Computed values

| compound | symmetry | system | theory | result | experimental value |
|---|---|---|---|---|---|
| Y$_{6}$As$_{2}$Te$_{3}$Se | C2/m, no. 12 | - | HSE06 | calculated band gap including spin-orbit coupling 0.00 eV | - |
| Ba$_{16}$ZrSn$_{7}$O$_{32}$ | C2/m, no. 12 | - | r²SCANh | calculated band gap including spin-orbit coupling 4.55 eV; D$_{calc}$ 6.58 g/cc; signed distance to the hull of all other phases (positive above) 0 meV/atom | - |
| Zr3AuC | Cmcm | - | r2SCAN | calculated band gap including spin-orbit coupling 0.00 eV | - |
| HfPd$_{4}$Zn$_{2}$Ga | P4/mmm, no. 123 | - | r2SCAN | calculated band gap including spin-orbit coupling 0.00 eV | - |
| Hf0.375Zr0.625SiO4 | I41/amd | random alloy | HSE06 | calculated band gap including spin-orbit coupling 6.59 eV; calculated smallest direct gap 6.85 eV; calculated E$_{g}$ bowing factor 0.98 eV | - |
| Y1.25Lu0.75O3 | Ia-3 | random alloy | HSE06 | calculated band gap including spin-orbit coupling 5.37 eV; calculated smallest direct gap 5.56 eV; calculated E$_{g}$ bowing factor 0.14 eV; band gap bowing with SOC 0.55 eV | - |
| Ni$_{2}$Rh$_{3}$Ir | P4/mmm, no. 123 | - | r2SCAN | calculated band gap including spin-orbit coupling 0.00 eV | - |
| HfAlSi | Cmcm, no. 63 | - | r2SCAN | calculated band gap including spin-orbit coupling 0.00 eV | - |
| ThCoSn | P-62m | - | r2SCAN | calculated band gap including spin-orbit coupling 0.00 eV | - |
| Al$_{0.5}$Sc$_{0.5}$F$_{3}$ | R$\bar{3}$c, no. 167 | randomly substituted solid solution | HSE06 | calculated band gap including spin-orbit coupling 8.97 eV | - |
| TaWMo$_{2}$ | Fm$\bar{3}$m, no. 225 | - | r2SCAN | calculated band gap including spin-orbit coupling 0.00 eV | - |
| Cs2BiCu3F12 | R-3m | - | r2SCAN | calculated band gap including spin-orbit coupling 0.00 eV | - |
| BaPt2In2 | C2/c | - | r2SCAN | calculated band gap including spin-orbit coupling 0.00 eV | - |
| Ag$_{2}$ZnSiTe$_{4}$ | I$\bar{4}$, no. 82 | temperature: 300, carriers: electrons, doping: 19 | r²SCAN's bands with HSE06's correction to the gap (with spin-orbit coupling) | calculated band gap including spin-orbit coupling 1.39 eV | - |
| Na4TlRh3O8 | R-3m | - | r2SCAN | calculated band gap including spin-orbit coupling 1.63 eV | - |
| CsAl$_{3}$GeSb$_{2}$ | P4$_{2}$/mmc, no. 131 | - | HSE06 | calculated band gap including spin-orbit coupling 0.32 eV; signed distance to the hull of all other phases (positive above) 31 meV/atom | - |
| Pt$_{4}$GaAl | Cmcm, no. 63 | - | r2SCAN | calculated band gap including spin-orbit coupling 0.00 eV | - |
| ZnInBi | F$\bar{4}$3m, no. 216 | - | HSE06 | calculated band gap including spin-orbit coupling 0.00 eV | - |
| BiV$_{4}$O$_{8}$(AsO$_{4}$)$_{3}$ | P$\bar{4}$, no. 81 | - | HSE06 | calculated band gap including spin-orbit coupling 2.64 eV | - |
| rutile TaO2 | P42/mnm | - | r2SCAN | calculated band gap including spin-orbit coupling 0.00 eV | TaO2 (P42/mnm): band gap 0.3 eV (film, spectroscopic ellipsometry) |
| Fe$_{3}$RhPt$_{12}$ | P4/mmm, no. 123 | - | r2SCAN | calculated band gap including spin-orbit coupling 0.00 eV | - |
| IrAs$_{2.25}$P$_{0.75}$ | Im$\bar{3}$, no. 204 | randomly substituted solid solution | HSE06 | calculated band gap including spin-orbit coupling 0.82 eV; calculated smallest direct gap 1.10 eV; calculated E$_{g}$ bowing factor 0.25 eV | - |
| Mg$_{5}$Au$_{2}$Ga$_{5}$ | C2/m, no. 12 | - | r2SCAN | calculated band gap including spin-orbit coupling 0.00 eV | - |
| Y$_{2}$Ni$_{4}$GaSn$_{3}$ | P$\bar{4}$m2, no. 115 | - | r2SCAN | calculated band gap including spin-orbit coupling 0.00 eV | - |
| (In$_{0.25}$La$_{0.75}$)$_{2}$O$_{3}$ | Ia$\bar{3}$, no. 206 | randomly substituted solid solution | HSE06 | calculated band gap including spin-orbit coupling 4.07 eV | - |
| Y$_{4}$ScIn$_{3}$(AsO$_{4}$)$_{8}$ | I$\bar{4}$2m, no. 121 | - | B3LYP | calculated band gap including spin-orbit coupling 4.77 eV; D$_{calc}$ 4.99 g/cc; signed distance to the hull of all other phases (positive above) 36 meV/atom | - |
| VPt12Ga3 | P4/mmm | - | r2SCAN | calculated band gap including spin-orbit coupling 0.00 eV | - |
| Eu$_{4}$Bi$_{3}$ | I$\bar{4}$3d, no. 220 | - | r²SCAN+rVV10 | calculated band gap including spin-orbit coupling 0.00 eV | - |
| Ag$_{2}$Au$_{4}$In$_{3}$ | C2/m, no. 12 | - | r2SCAN | calculated band gap including spin-orbit coupling 0.00 eV | - |
| NiV$_{2}$Te$_{6}$ | C2/m, no. 12 | - | r²SCAN+rVV10 | calculated band gap including spin-orbit coupling 0.00 eV | - |
| Ti$_{4}$Sn$_{11}$TeO$_{32}$ | Fmmm, no. 69 | - | r²SCANh | calculated band gap including spin-orbit coupling 2.09 eV; D$_{calc}$ 6.33 g/cc; signed distance to the hull of all other phases (positive above) 48 meV/atom | - |
| ZnGe(As$_{0.75}$P$_{0.25}$)$_{2}$ | I$\bar{4}$2d, no. 122 | randomly substituted solid solution | HSE06 | calculated band gap including spin-orbit coupling 1.28 eV | - |